Calculated properties

Compound  Symmetry  Case  Theory  Remark  Result  experiment
AlTe  P6_3/mmc  mobile electrons  HSE06 with spin–orbit coupling  -  S (900 K, doping 1e+18 cm⁻³) -686 μV/K; S (900 K, doping 1e+19 cm⁻³) -488 μV/K; S (900 K, doping 1e+20 cm⁻³) -292 μV/K; S (900 K, doping 1e+21 cm⁻³) -115 μV/K  -
Ga2TeSe2  I4_1md  antisite Se on the Te sublattice, in the growth that favours it most  r²SCAN+rVV10 with HSE06 band edges  further charges may be stable  formation energy at the VBM for charge state 0 0.18 eV; formation energy at the VBM for charge state -2 4.72 eV  -
Hg2Cd2ZnTe5  I-4m2  -  HSE06 with spin–orbit coupling  -  thermopower of the undoped material at 300 K assuming DOS-proportional scattering -1001 μV/K; thermopower of the undoped material at 600 K assuming DOS-proportional scattering -500 μV/K; thermopower of the undoped material at 900 K assuming DOS-proportional scattering -328 μV/K  -
Hf2TiGa2  P4/mbm  -  r²SCAN  -  incompressibility 128 GPa  -
AgPdF4  I4/mcm  -  r²SCAN  -  mean combined spin moment of each Pd atom and the polarization it induces 1 μB  -
NaVCl2F4  C2/m  -  r²SCAN shifted to the HSE06 gap  -  calculated onset energy in excess of the band gap Eg 0.00 eV; E_onset (direct absorption, α = 10/μm) 2.65 eV; coefficient of direct absorption for 589 nm light 0.00 per μm; maximum theoretical PV efficiency for a 0.5-micrometer-thick absorber (direct absorption only) 10.0 %  -
film of Fm-3m ThSe(100) on Pnma ScAlO3(100)  -  -  r²SCAN+rVV10 with HSE06 band edges  this method failed a lab check: a barrier's change between two metals on one substrate  Schottky barrier Φn 1.75 eV; Schottky barrier Φp 4.79 eV  -
SrCaN4  C2  -  PET-OMAD-S (machine-learned potential)  -  frequency of the lowest Γ-point optical mode (negative values denote imaginary frequencies) 138.8 cm^-1  -
MoO(PO4)  Cc  at 600 K  r²SCAN+U  -  lattice thermal conductivity along the a axis 3.4 W/(m K); lattice thermal conductivity along [010] 1.7 W/(m K); lattice part of the thermal conductivity along c 2.9 W/(m K)  -
BiFeIrO6  P-31c  (10-12) surface, ending in O over O, O and O  r²SCAN  -  outward displacement of the outermost O atoms relative to the slab centre -0.09 Å  -
α-NaFeO2-type SrHfN2  R-3m  (21-34) surface, SrHfN2-terminated, with SrHfN2 beneath  r²SCAN  -  specific surface energy 1.2 J/m²  -
Cs4KCuO2Te  P4/mmm  -  PBEsol  -  frequency of the lowest Γ-point optical mode (negative values denote imaginary frequencies) 21.10 cm^-1  -
Li3CuF6  R3  -  r²SCAN  doubtful  electron effective mass m* 6.18 m0  -
YGa6As7  R3m  -  PBEsol  -  electron effective mass m* 0.04 m0  -
Cu6OF11  P1  -  r²SCAN  -  slope of Eg versus pressure -23.1 meV/GPa; calculated change in band gap per unit volumetric strain 2.06 eV; volume dependence of the magnetic moment, ∂ln m/∂ln V 0.07; bulk modulus −V(∂P/∂V) 89.4 GPa  -
InAl4N5  I-4  (100) surface, 3.5 Å film  PBEsol  -  surface ionization potential 5.7 eV  -
Gd2Zr2O7  Fd-3m  -  r²SCAN  -  modulus of rigidity (G) 95.2 GPa; Young's modulus of elasticity 242 GPa; Poisson coefficient 0.27; D_calc 6.85 g/cm³; bulk modulus −V(∂P/∂V) 177 GPa; universal anisotropy index (5G_V/GR + KV/KR − 6) 0.01  shear modulus 92 GPa (ultrasonic pulse-echo), Young's modulus 236 GPa (ultrasonic pulse-echo), Poisson's ratio 0.276 (powder), bulk modulus 174 GPa (ultrasonic pulse-echo)
Hf6Fe5Cu  Immm  -  r²SCAN  -  E_form -0.1 eV atom⁻¹  -
CuHg2AlSe4  Cm  -  LDA  -  calculated Eg 0.0 eV  -
Au3SF2  Immm  +2.4% uniaxial strain along [100]  r²SCAN+D3(BJ)  -  mean density of states in a window of roughly ±0.2 eV centred on EF 0.217 states/eV per atom; E_strained − E_unstrained 1.965 meV per atom; longitudinal stress in uniaxial tension (+) or compression (−) 1.694 GPa  -
Ba2BiVO6  Cmc2_1  -  r²SCAN  -  atomic volume 19 Å3/atom  -
CaPd6In5  Cmmm  -  r²SCAN  -  avg. Bader vol. (Ca) 12.0 Å^3; avg. Bader vol. (Pd) 19.7 Å^3; avg. Bader vol. (In) 17.1 Å^3  -
NpHI2  Cm  -  r²SCAN+rVV10  -  me* (⊥ ab) 1.8 m0; me*[100] 3.3 m0; electron mass parallel to the b-axis 3.5 m0  -
TaSe3  P2_1/m  -  r²SCAN with spin–orbit coupling  The undoped crystal's own electrons and holes change the coefficient by 10 μV/K or more up to 10²⁰ per cm³ at 300 K, up to 10²¹ at 600 K and up to 10²¹ at 900 K, and the second set's often at heavier doping and lower temperature too. Those values hang on the overlap, and on giving electrons and holes the same relaxation time. r2SCAN can close a real gap. HSE06 gives these bands no gap  S (undoped, highest-σ direction, 300 K) 22 μV/K; S (undoped, highest-σ direction, 600 K) 9 μV/K; S (undoped, highest-σ direction, 900 K) -3 μV/K; intrinsic Seebeck coefficient along the second most conductive axis at 300 K 38 μV/K; intrinsic Seebeck coefficient along the second most conductive axis at 600 K 65 μV/K; intrinsic Seebeck coefficient along the second most conductive axis at 900 K 65 μV/K  -